Simulation summary

Formula  Space group  System  Functional  Result  measured
AlGa<sub>2</sub>BP<sub>4</sub>  P3m1, No. 156  (10-10) plane strained biaxially by +3%  r²SCAN  lowest optical phonon at the zone centre (negative if imaginary) 76.47 cm⁻¹  -
chalcostibite copper antimony disulfide  Pnma, No. 62  pressure: 8 GPa  GGA-PBEsol  lowest optical phonon at the zone centre (negative if imaginary) 21.19 cm⁻¹; mean lattice thermal conductivity at 300 K 4.058 W/(m K); mean lattice thermal conductivity at 300 K with a single isotope of each element 4.077 W/(m K)  CuSbS2 (Pnma) at ambient pressure: thermal conductivity 1.5 W/(m K) (300 K)
AlV<sub>5</sub>  Cmmm, No. 65  pressure: 5 GPa  PET-OMat-S (machine-learned potential)  lowest optical phonon at the zone centre (negative if imaginary) 148.4 cm⁻¹  -
CsTlK₂I₄  P2/m  -  GGA-PBEsol  lowest optical phonon at the zone centre (negative if imaginary) 20.97 cm⁻¹; mean electronic relative permittivity 3.485; long-wavelength refractive index (mean over directions) 1.867  -
TiGe<sub>2</sub>O<sub>6</sub>  P-31m, No. 162  -  rigid-ion Morse (force field)  lowest optical phonon at the zone centre (negative if imaginary) 176.8 cm⁻¹  -
Sc<sub>3</sub>AsS<sub>2</sub>  Immm, No. 71  -  HSE  lowest optical phonon at the zone centre (negative if imaginary) 123.8 cm⁻¹  -
In<sub>3</sub>Pd<sub>2</sub>  P-3m1, No. 164  uniaxial [11-20] strain of +1%  HSE  lowest optical phonon at the zone centre (negative if imaginary) 87.17 cm⁻¹  -
In<sub>4</sub>LuLa<sub>3</sub>  P4/mmm, No. 123  -  PET-OMat-S (machine-learned potential)  lowest optical phonon at the zone centre (negative if imaginary) 40.85 cm⁻¹  -
TlNa<sub>2</sub>PSe<sub>4</sub>  I-42m, No. 121  -  GGA-PBEsol  lowest optical phonon at the zone centre (negative if imaginary) 13.65 cm⁻¹; mean electronic relative permittivity 6.253; long-wavelength refractive index (mean over directions) 2.501; birefringence (extraordinary less ordinary index) 0.238  -
GaPt<sub>2</sub>TiSr  I-4m2, No. 119  (001) plane strained biaxially by -0.5%  PET-OMAD-S (machine-learned potential)  lowest optical phonon at the zone centre (negative if imaginary) 93.91 cm⁻¹  -
RhIrRuTa  Pmmm, No. 47  -  GGA-PBEsol  lowest optical phonon at the zone centre (negative if imaginary) 127.9 cm⁻¹; electron-phonon coupling constant λ 0.366; electrons' mean free path at 300 K 9.493 nm  -
SnMn<sub>5</sub>  Cmmm, No. 65  fixed Mn<sub>5</sub>Ge cell  GGA-PBEsol  lowest optical phonon at the zone centre (negative if imaginary) 183.2 cm⁻¹  -